How well do first-principles methods describe tellurobismuthite (Bi2Te3)?

C11: calculated: GGA-PBE 54.2 GPa; optB88-vdW 63.1 GPa; optB86b-vdW 65.8 GPa; vdW-DF3-opt2 66.6 GPa; PBE0 60.4 GPa; rVV10 64.4 GPa; vdW-DF2 51.8 GPa; vdW-DF-cx 69.3 GPa; r2SCAN+D3 69.4 GPa; revPBE+D3 79.9 GPa; r2SCAN+D4 67.2 GPa; r²SCAN 60.1 GPa; LDA 79.7 GPa; GGA-PBEsol 72.3 GPa | expt.: 68.47 GPa (single crystal, 300 K, sound velocity); 68.5 GPa (280 K, ultrasound)
Bulk modulus: calculated: HSE06+D3 42 GPa; MS2 15.1 GPa; r2SCANh 20.2 GPa; r²SCAN 19.8 GPa; r2SCAN+D4 26.4 GPa; GGA-PBEsol 33.9 GPa; optB88-vdW 27.2 GPa; PBE0 17.3 GPa; r2SCAN0, Reuss's bound, as under hydrostatic pressure 16.1 GPa; LDA 40.7 GPa; r2SCAN0 20.6 GPa; optB86b-vdW, Reuss's bound, as under hydrostatic pressure 27.3 GPa; r2SCAN+D3, Reuss's bound, as under hydrostatic pressure 26.7 GPa; GGA-PBE 14.1 GPa | expt.: 37.4 GPa (at room temperature)
C12: calculated: r2SCAN+D4 17.7 GPa; rVV10 17.9 GPa; LDA 20.6 GPa; r²SCAN 15.9 GPa; PBE0 16.5 GPa; optB86b-vdW 16.8 GPa; HSEsol 19.8 GPa; GGA-PBEsol 18.4 GPa; BEEF-vdW 11.7 GPa; revPBE+D3 17.9 GPa; rev-vdW-DF2 16.5 GPa; GGA-PBE 13.7 GPa; r2SCANh 16.7 GPa; MS2 13.9 GPa | expt.: 21.8 GPa (280 K, ultrasound); 21.77 GPa (single crystal, 300 K)
Pressure slope of the gap: calculated: r2SCAN+rVV10 -136 meV/GPa | expt.: -20 meV/GPa
Grüneisen parameter at 300 K: calculated: r2SCAN+rVV10 0.93; r2SCAN+rVV10, quasi-harmonic to first order 0.92 | expt.: 1.6 (average over Brillouin zone); 1.5 (polycrystal, 295 K, thermodynamic)
Shear modulus: calculated: HSE06+D3 26 GPa; GGA-PBEsol 21.5 GPa; GGA-PBE 10.5 GPa; r2SCAN0 12.8 GPa; PBE+D3 23 GPa; revPBE+D3 26.1 GPa; rVV10 18 GPa; r²SCAN 13 GPa; BEEF-vdW 9.56 GPa; LDA 24.7 GPa; PBE0 10.4 GPa; r2SCAN+rVV10 18 GPa; vdW-DF-cx 20.2 GPa; revTPSS 16.3 GPa | expt.: 18 GPa (polycrystal, 300 K, resonant ultrasound)
C33: calculated: PBE0 13.2 GPa; MS2 9.8 GPa; GGA-PBEsol 40.4 GPa; optB86b-vdW 32.2 GPa; r²SCAN 13.9 GPa; LDA 52.7 GPa; r2SCAN+rVV10 32.2 GPa; optB88-vdW 29.7 GPa; rev-vdW-DF2 32.1 GPa; revTPSS 25.2 GPa; LAK 21.5 GPa; HSEsol 29.3 GPa; GGA-PBE 9.2 GPa; BEEF-vdW 6.7 GPa | expt.: 52 GPa (Brillouin scattering near the c axis)
Longitudinal speed of sound: calculated: vdW-DF2 2.39 km/s; BEEF-vdW 1.87 km/s; LDA 3.01 km/s; r²SCAN 2.14 km/s; PBE+D3 2.92 km/s; GGA-PBEsol 2.81 km/s; LAK 2.38 km/s; MS2 2.07 km/s; r2SCAN+D4 2.55 km/s; revTPSS 2.46 km/s; rVV10 2.76 km/s; GGA-PBE 1.97 km/s; vdW-DF-cx 2.75 km/s; optB86b-vdW 2.65 km/s | expt.: 2600 m/s, or 2.6 km/s (bulk reference value); 2.8 km/s (polycrystal, 300 K, resonant ultrasound)
Thermal expansion at 300 K: calculated: r2SCAN+rVV10, quasi-harmonic to first order 13.2 10⁻⁶/K; r2SCAN+rVV10 13.3 10⁻⁶/K | expt.: 16 10⁻⁶/K (tetradymite, 300 K)
Heat capacity at 300 K: calculated: r2SCAN+rVV10, quasi-harmonic to first order, at constant pressure, with the electrons' part, if any 124.5 J/(K mol Bi2Te3); r2SCAN+rVV10 124.5 J/(K mol Bi2Te3) | expt.: 120.4 J/(mol K) (heat capacity); 124.7 J/(mol K) (heat capacity, 298 K)